formula; space group; case; functional; remark; result; measured
Mg2MoRu; P4mm; -; DFT (r2SCAN); -; "R(450 nm) 58 %; R(550 nm) 56 %; R(633 nm) 51 %; R(650 nm) 50 %"; -
Co2LaSi2Sr; #99; -; DFT (r2SCAN); -; "R(450 nm) 38 %; R(550 nm) 43 %; R(633 nm) 52 %; R(650 nm) 52 %"; -
In3Ga5P4As4; Cm; -; DFT-PBEsol; -; me* 0.05 m_0; -
melilite-type CuO7Si2Sr2; -; -; DFT (r2SCAN); -; bulk modulus B 96 GPa; -
Ba2Ag3InSb4; P-4m2; -; r2SCAN+rVV10; -; "interband contribution to ε2 at 0.5 eV 8.7; interband contribution to ε2 at 0.75 eV 7.2; interband contribution to ε2 at 1 eV 9.4; interband contribution to ε2 at 1.25 eV 8.7; interband contribution to ε2 at 1.5 eV 11; interband contribution to ε2 at 2 eV 14"; -
anatase titanium dioxide; #141; strained +4.5% in shear between [001] and [100]; DFT (r2SCAN); without LO-TO splitting; highest optical phonon frequency at Γ 635 1/cm; unstrained TiO2 (anatase, I41/amd): highest zone-centre phonon = 639 cm⁻¹ (powder, Raman)
Ba2ZnGe2OS6; P-421m; holes; HSE06+SOC; -; "thermopower at 600 K for a doping level of 1e+18 cm⁻³ 766 μV K⁻¹; thermopower at 600 K for a doping level of 1e+19 cm⁻³ 568 μV K⁻¹; thermopower at 600 K for a doping level of 1e+20 cm⁻³ 369 μV K⁻¹; thermopower at 600 K for a doping level of 1e+21 cm⁻³ 171 μV K⁻¹"; -
Rb2KMoO4; C2; -; hybrid DFT (HSE06); -; computed smallest direct gap 2.06 eV; -
SnO2 (tin dioxide); -; V(Sn) migration, rutile, -4 charge state; RPA+ on r2SCAN's orbitals; "In 72 sites r2SCAN's value is 2.70 eV, so it may not be converged with the cell's size; not checked against measurements"; single-hop diffusion barrier at the shortest hop distance of 3.20 Å 2.44 eV; -
Hf21.1La14.7O64.2 glass; -; -; r2SCAN+rVV10; a learned potential made the glass; "high-frequency dielectric constant ε∞ 4.31; static dielectric constant (electronic + ionic) 22.3"; -
CaLa3Mn4O12; #6; -; r2SCAN+U; -; electronic density of states at the Fermi level N(EF) 0.088 per eV per atom; -
La3Ni; #62; -; DFT (r2SCAN); -; "bare Drude plasma energy 2.26 eV; lowest unscreened intraband plasma energy over electric-field directions 2.16 eV; lowest plasmon energy 10.39 eV; quasi-static Q_LSPR (−ε1/ε2) at 633 nm 0.37; opaque-surface solar absorptance α_sol 34 %; luminous transmittance T_lum for a 10 nm thin film 21 %"; -
PtPb2; I4/mcm; -; DFT (r2SCAN); -; "modulus of elasticity in shear 15.8 GPa; modulus of elasticity 44.6 GPa; Poisson ratio 0.41; calculated density 14.2 g/cm^3; inverse volume compressibility 82.8 GPa; universal anisotropy index A^U 1.4"; -
ZrTi2O6; Pbcn; -; derived from HSE06, and from the study of self-trapping (r2SCAN, with the carrier's self-interaction removed), with any spin-orbit correction; -; computed energy gap, corrected for any spin-orbit coupling, minus the depth of the self-trapped electron state below the CBM 3.73 eV; -
B2 barium selenide; -; -; r2SCAN+rVV10; -; "average self-force constant of Ba 50 N/m; average self-force constant of Se 59 N/m"; -
F8Hg2Pu; #82; -; r2SCAN+U; -; "E_VBM − E_VBM(opposite spin) 0.45 eV; opposite-spin conduction band edge above the CBM 0.39 eV"; -
F6PdTl2; #164; -; DFT (r2SCAN); -; computed smallest direct gap 1.978 eV; -
ordered Na1.5Li0.5Te; #115; -; DFT-PBEsol; -; elastic Debye temperature θD 200.5 K; -
HfTiO4; P1; -; r2SCAN+SOC; -; "magnitude of the valence-band spin splitting 0.00 meV; spin-orbit-induced spin splitting in the conduction band 6 meV"; -
tetragonal perovskite lead titanate; -; vacancy on the Ti sublattice (V(Ti)); r2SCAN with HSE06 band edges; -; "(0/1+) donor level above the valence band 0.23 eV; (0/1+) donor level below the conduction band 2.84 eV; (1-/0) acceptor level above the valence band 0.41 eV; (1-/0) acceptor level below the conduction band 2.65 eV"; -
C13H8F2N4S; C2/c; -; r2SCAN+rVV10; -; average volume per atom 11.0 A^3/atom; -
Sc2PtGa3; P3m1; -; DFT (r2SCAN); -; lowest optical phonon frequency at Γ (imaginary shown as negative) 98.69 1/cm; -
Ir7Zr; #225; neutral H in an interstitial position (H(i)), simulation box of 32 atoms; optB88-vdW; -; DOS within ~0.4 eV of EF 0.729 states/eV per atom; -
CsAsF4 (cesium tetrafluoroarsenate(III)); #4; -; DFT (r2SCAN); signs depend on the cell's orientation; "NLO coefficient d23 -0.35 pm/V; NLO coefficient d22 -0.34 pm/V; NLO coefficient d16 0.05 pm/V; NLO coefficient d14 0.00 pm/V"; -
LiH2AsO4 (lithium dihydrogen arsenate); #33; n-type carriers; HSE06+SOC; -; "maximum S²σ/τ at 300 K 3.1 ×10¹⁰ W/(m K² s); maximum S²σ/τ at 600 K 8.6 ×10¹⁰ W/(m K² s); maximum S²σ/τ at 900 K 16 ×10¹⁰ W/(m K² s)"; -
BBr4Dy4I; #12; -; r2SCAN+rVV10; -; "modulus of the iodine nuclear quadrupole coupling e²Qq/h 304 MHz; highest NQR transition frequency for I 83.7 MHz"; -
cubic magnesium stannide; -; -; DFT-PBE; -; "isotropic shear modulus 27.9 GPa; isotropic Young's modulus 68.2 GPa; Poisson coefficient ν in the isotropic approximation 0.221; c11 71.9 GPa; c12 25.2 GPa; c13 25.2 GPa"; shear modulus = 34.2 GPa (Voigt average from measured stiffnesses), C11 = 82.4 GPa (sound velocities), C12 = 20.8 GPa
GdScO3 (gadolinium scandate); #148; for T = 300 K; DFT (r2SCAN); -; "κL along a in a single 100 nm grain 4.0 W/(m K); κL along b in a single 100 nm grain 4.0 W/(m K); lattice thermal conductivity κL of an individual 100 nm crystallite along the c axis 3.6 W/(m K)"; -
Co2IrNi; #22; -; DFT (LDA); -; net magnetic moment μ 0.87 μ_B/atom; -
Cr4Hf4Si7; #139; -; DFT (r2SCAN); -; electronic density of states at the Fermi level N(EF) 0.49 per eV per atom; -
AgAl4IrSc2; #38; -1.5% (010) biaxial strain; DFT (r2SCAN); -; "longest Sc–neighbour distance in the first coordination sphere 3.275 angstrom; strain along the (010) plane normal 1.204 %"; -
CoMo4Ru3W2; #38; -; DFT (r2SCAN); doubtful: the cell and its end members may not have kept one structure; E_mix (ref. WMo2Co2 and WMo2Ru2, both I4mm) -31.77 meV/atom; -